DFT results

Q: What does PBE linear response, Monte Carlo give for tetragonal Heusler Pt2MnGa (transition: Curie)?
A: The T_C from linear-response J_ij is 412 K.

Task: estimate the PBE+U linear response, Monte Carlo result for ilmenite-type NiMnO3 (transition: Curie).
Answer: T_C from linear-response J_ij 209 K
Experimentally, it has a Curie temperature of 437 K.

Task: estimate the PBE linear response, Monte Carlo result for YCo5 (No. 65) (transition: Curie).
Answer: T_C from linear-response J_ij 1094 K
Experimentally, YCo5 (P6/mmm) has a Curie temperature of 987 K.